First-principles data

When the La-Pd-Ag compound La6PdAg (space group I4/mmm, tetragonal) is calculated with r²SCAN, the L* value is 82, the CIELAB a* (+ red, − green) is -1, the CIELAB yellow-blue coordinate b* is 0.00 and the C* value in CIELAB color space is 1.
We ran r2SCAN+rVV10 on gold indium iodide (AuInI4) (space group I-4, tetragonal) and found that its shortest In–I bond length is 2.75 angstrom and its shortest Au–I bond length is 2.78 angstrom.
When alpha-boron is calculated with r²SCAN, the electron effective mass in the ab plane is 0.61 m_0 and the effective mass of electrons along the crystallographic c axis is 1.5 m_0. Measurements on B (β-rhombohedral, R-3m) find an electron mass of 4.5 m_e.
When Ba5As2O2 (space group Fmmm, orthorhombic) is calculated with r2SCAN+rVV10, the K0 is 41 GPa.
When a Se(I) center in HfI4 (hafnium tetraiodide) (space group C2/c, monoclinic) (site 8f at 0.06 0.12 0.62) is calculated with r2SCAN+rVV10 with HSE06 band edges, the zero-phonon line (ZPL) for electron capture at q = 0 is 2.04 eV, the Franck–Condon shift for electron capture at charge 0 is 0.72 eV, the average phonon energy ⟨ħω⟩ for electron trapping at a defect of charge 0 is 16 meV, the lower bound on the electron–phonon coupling strength (Huang–Rhys S) for electron capture at defect charge 0 is 44.7, the classical barrier height Eb for radiationless electron capture at defect charge 0 is 0.61 eV and the Eem (radiative e⁻ capture, initial charge 0) is 1.32 eV.
When rubidium plutonium hafnium sulfide (Rb3Pu2HfS6) (space group C2/m, monoclinic) is calculated with r2SCAN+rVV10, the S 3p orbital occupancy per atom is 4.8 and the centroid of the occupied S 3p PDOS (EF = 0) is -4.05 eV.
When strontium bismuth molybdenum hydride (Sr4BiMoH4) (space group Cmmm, orthorhombic) is calculated with r²SCAN (remark: doubtful: the cell and its end members may not have kept one structure), the excess enthalpy over a mechanical mixture of I4/mmm Sr2BiH2 and I4/mmm Sr2MoH2 is -42.44 meV/atom.
We ran r²SCAN on the Ca-Nb-Pd compound CaNbPd6 (space group P4/mmm, tetragonal) and found that its interband imaginary permittivity ε″ at 3 eV is 20 and its interband imaginary permittivity ε″ at 5 eV is 7.7.
When HfP2S6 (space group P42/m) is calculated with r²SCAN, the electron effective mass in the ab plane is 0.87 m_0 and the effective mass of electrons along the crystallographic c axis is 0.91 m_0.
When a Sn(100)/ζ-Fe2N-type V2C(111) stack is calculated with r2SCAN+rVV10, the interfacial work of separation is 2.47 J/m², the effective work of adhesion min(W_sep, 2γ_metal) is 1.19 J/m², the Young contact angle θY is 0 deg and the interfacial distance is 1.63 angstrom.
We ran r2SCAN+rVV10 on cesium chromium tin sulfide (CsCrSnS4) (space group Pm, monoclinic) and found that its size of the spin moment per chromium atom with spin-orbit interaction included is 2.77 μ_B.
When nickel zinc oxide (Ni4ZnO8) (space group R-3m, rhombohedral) is calculated with r²SCAN (remark: not the ground state), the unit cell dimension a is 5.647 angstrom and the cell length c is 14.78 angstrom.
When rocksalt hafnium nitride is calculated with r²SCAN, the C11 is 610 GPa, the C12 is 120 GPa and the C44 is 125 GPa. Measurements on HfN (Fm-3m) find a C11 of 679 GPa (295 K, neutron scattering), a C12 of 119 GPa (rock salt) and a C44 of 150 GPa (295 K, neutron scattering).
We ran r2SCAN+U on ZnFe3(P2O7)2 (space group P21/c, monoclinic) and found that its energy separation between the spin-up and spin-down valence band maxima is 0.86 eV and its conduction band edge splitting ΔEc between spin channels is 0.05 eV.
When a-HfSiO4 with a La overlayer is calculated with r²SCAN (remark: a learned potential made the glass), the Φm of the separated electrode is 2.680 eV.
We ran LDA on a Zr(Ta) center in tin bismuth tantalum oxide (Sn2BiTaO6) (space group R3, rhombohedral) (1 in 4) and found that its calculated maximum gap around the Fermi energy is 2.037 eV and its calculated ε(lowest unoccupied) − ε(highest occupied) is 0.000 eV.